Computed values

Task: estimate the DFT (r2SCAN) result for cesium niobium fluoride (Cs<sub>2</sub>NbF<sub>6</sub>) (space group Cmcm).
Answer: hole effective density of states (Nv) at 300 K 1.7e+21 cm⁻³ and energy separation to the next valence band of the same spin 0.00 eV

Q: What does optB88-vdW give for a neutral Mo antisite on the Hf site in intermetallic HfTiMoCu (space group P4mm) (32-atom supercell, referenced to the pure elements) (remark: doubtful: it includes the strain energy of another functional's geometry)?
A: The E<sub>f</sub> is 0.8 eV.

Task: estimate the r2SCAN+rVV10 result for RbCuHfTe<sub>2</sub>S (space group Cmcm).
Answer: average Bader volume of Rb 26.5 Å³, average Bader volume of Cu 13.8 Å³, average Bader volume of Hf 14.1 Å³, average Bader volume of Te 39.9 Å³ and average Bader volume of S 25.9 Å³

Q: What does DFT (r2SCAN) give for intermetallic Ca<sub>4</sub>PtGa<sub>3</sub> (space group Pmm2)?
A: The EPC constant λ is 0.40, the relative contribution of the three lowest phonon branches to λ is 31 %, the superconducting critical temperature T<sub>c</sub> is 0.17 K, the superconducting Tc from anisotropic theory is 0.61 K, the McMillan superconducting critical temperature is 0.21 K and the superconducting transition temperature from the Allen–Dynes formula is 0.21 K.

Q: What does r2SCAN+U+rVV10 shifted to the HSE06 gap give for Cs2PbCrBr6 (space group I4/mmm)?
A: The calculated absorption edge offset above E<sub>g</sub> is 0.33 eV, the photon energy hν at the 10 per micron onset of direct absorption is 3.59 eV, the direct absorption coefficient at 589 nm is 7.1 per μm and the theoretical maximum power conversion efficiency of a 0.5 μm thick solar cell from direct absorption is 19.9 %.

Q: What does DFT (r2SCAN) give for intermetallic Ba<sub>6</sub>InAl (space group I4/mmm)?
A: The g(E<sub>F</sub>) is 0.70 per eV per atom.

Task: estimate the DFT (r2SCAN) result for intermetallic Sc<sub>4</sub>CoNi<sub>2</sub>Rh (space group R-3m).
Answer: average Bader volume of Sc 10.7 Å³, average Bader volume of Co 20.6 Å³, average Bader volume of Ni 20.0 Å³ and average Bader volume of Rh 24.7 Å³

Q: What does DFT-PBEsol give for a neutral vacant Si site (site 2 of 7) in SnGe<sub>2</sub>Si<sub>7</sub> (space group P1) (30-atom supercell, referenced to the pure elements) (remark: doubtful)?
A: The E<sub>f</sub> is 2.0 eV.

Q: What does r2SCAN+rVV10 give for lithium actinium chloride (LiAcCl<sub>4</sub>) (space group I4<sub>1</sub>/a)?
A: The 6d orbital population per Ac atom (occupied states) is 1.5, the 5f orbital population per Ac atom (occupied states) is 0.4, the Ac 5f-band center vs. VBM (occupied states) is -1.20 eV, the 3p orbital population per Cl atom (occupied states) is 5.5 and the Cl 3p-band center vs. VBM (occupied states) is -1.19 eV.

Q: What does DFT (r2SCAN) give for intermetallic Pt<sub>8</sub>Cu<sub>2</sub>Au (space group C2/m)?
A: The calculated bandgap energy is 0.0 eV.

Q: What does DFT (r2SCAN) give for strontium silver aluminum fluoride (SrAgAlF<sub>6</sub>) (space group P-31c)?
A: The m<sub>e</sub>* is 0.63 m_e.

Q: What does LAK give for Sn<sub>3</sub>S<sub>2</sub>Te<sub>4</sub> (space group P3m1) (remark: doubtful: it includes the strain energy of another functional's geometry)?
A: The ΔE<sub>f</sub> is -0.1 eV per atom.

Task: estimate the DFT (r2SCAN) result for α-quartz SiO2 (space group P3221) (+1% uniaxial strain along [0001]) (remark: without LO-TO splitting).
Answer: ω<sub>max</sub>(Γ) 1165 cm⁻¹
In the lab, unstrained SiO2 (P3221) shows a highest zone-centre phonon of 1157 cm⁻¹ (1.5 K, infrared reflectivity fit).

Q: What does r2SCAN+rVV10 give for a film of ZnTe(111)B on Bi<sub>4</sub>Te<sub>3</sub>(10-14)?
A: The W<sub>sep</sub> is 0.57 J/m^2, the d<sub>min</sub> (film–substrate) is 2.66 Å and the interfacial dipole energy is 1.10 eV.

Q: What does DFT (r2SCAN) give for titanium chromium boride (Ti<sub>3</sub>CrB<sub>4</sub>) (space group Pmmm)?
A: The shear modulus G is 203 GPa, the tensile modulus is 464 GPa, the negative ratio of transverse to axial strain is 0.14, the crystal density is 4.94 g/cm3, the bulk modulus B is 215 GPa and the universal elastic anisotropy index is 0.10.

Task: estimate the r2SCAN+rVV10 result for a film of CaF<sub>2</sub>(111) on AgScO<sub>2</sub>(01-12), fit 3.
Answer: W<sub>sep</sub> 0.729 J/m^2, d<sub>min</sub> (film–substrate) 2.22 Å and interfacial dipole energy -0.219 eV

Q: What does HSE06 + spin-orbit coupling give for holes in thallium mercury chloride (TlHgCl<sub>3</sub>) (space group Pnma)?
A: The Seebeck coefficient at 300 K and a carrier concentration of 1e+18 cm⁻³ is 614 uV/K, the Seebeck coefficient at 300 K and a carrier concentration of 1e+19 cm⁻³ is 416 uV/K, the Seebeck coefficient at 300 K and a carrier concentration of 1e+20 cm⁻³ is 221 uV/K and the Seebeck coefficient at 300 K and a carrier concentration of 1e+21 cm⁻³ is 63 uV/K.

Task: estimate the a learned potential result for amorphous Mg50Si50 oxynitride with 7% N.
Answer: density (d) 2.685 g/cm3, number density (ρ<sub>N</sub>) 80.537 atoms/nm³ and mean cationic coordination number 4.384

Q: What does DFT-PBEsol give for Co2Pt2Ni3Al7 (space group P4/mmm) (+2% biaxial strain in the (001) plane)?
A: The relative change in the (001) interplanar spacing is -3.194 %.

Task: estimate the HSE06+D3 result for a sheet of HfTiS<sub>2</sub>Se<sub>2</sub> (space group C2/m) (layer number N = 1).
Answer: energy of cleavage 0.3 J/m^2

Q: What does r2SCAN+rVV10 give for bismuth indium tin telluride (BiInSn<sub>2</sub>Te<sub>4</sub>) (space group I-4m2)?
A: The shear modulus G is 23.9 GPa, the tensile modulus is 61.2 GPa, the negative ratio of transverse to axial strain is 0.28, the crystal density is 7.00 g/cm3, the bulk modulus B is 45.8 GPa and the universal elastic anisotropy index is 3.8.

Q: What does r2SCAN+rVV10 give for Ba<sub>6</sub>As<sub>2</sub>PO (space group P2<sub>1</sub>/c)?
A: The net magnetization is 0.034 T and the P(E<sub>F</sub>) is 94 %.

Q: What does DFT (r2SCAN) give for intermetallic LaMgZn<sub>2</sub> (space group Amm2)?
A: The cell volume per atom is 23 Å3/atom.

Task: estimate the DD-RSH-CAM result for C<sub>8</sub>H<sub>4</sub>P<sub>2</sub> (space group P2<sub>1</sub>/c).
Answer: calculated minimum direct band gap 3.686 eV

Q: What does HISS give for a sheet of yttrium indium iodide (YInI<sub>6</sub>) (space group C2) (thickness of 2 layers)?
A: The VBM depth below vacuum is 7.5 eV.

Q: What does DFT (r2SCAN) give for intermetallic MgNi<sub>2</sub>Ga<sub>2</sub> (space group P-3m1)?
A: The first-neighbor distance r(Ni–Ga) is 2.38 Å and the first-neighbor distance r(Mg–Ni) is 2.51 Å.

Task: estimate the DFT (r2SCAN) result for intermetallic CaCuSn<sub>2</sub> (space group Cmcm).
Answer: first-neighbor distance r(Cu–Sn) 2.71 Å and first-neighbor distance r(Ca–Cu) 3.16 Å

Task: estimate the optB88-vdW result for matlockite-type BiOBr.
Answer: ΔE<sub>f</sub> -1.3 eV per atom
Measurements on it find a formation enthalpy of -297 kJ/mol.

Q: What does DFT (r2SCAN) give for intermetallic Zr<sub>4</sub>Al<sub>3</sub> (space group P6/mmm)?
A: The T<sub>c</sub> (μ* = 0.10) is 0.00 K and the T<sub>c</sub> (μ* = 0.16) is 0.00 K.

Task: estimate the DFT (r2SCAN) result for a neutral vacant O site in zirconium titanium oxide (ZrTi<sub>2</sub>O<sub>6</sub>) (space group P-31m) (O-rich).
Answer: E<sub>f</sub> 6.0 eV

Q: What does DFT (r2SCAN) give for Cs<sub>2</sub>W(O<sub>2</sub>)<sub>4</sub> (space group P2<sub>1</sub>/c)?
A: The cell volume per atom is 18 Å3/atom.

Task: estimate the DFT (r2SCAN) result for SrVHTeO<sub>6</sub> (space group P2<sub>1</sub>/c) (T = 300 K).
Answer: κ<sub>L</sub> along a in a single 100 nm grain 1.1 W m-1 K-1, lattice thermal conductivity along the b axis within a single 100 nm grain 2.1 W m-1 K-1 and lattice contribution to the thermal conductivity along c within one grain of size 100 nm 0.91 W m-1 K-1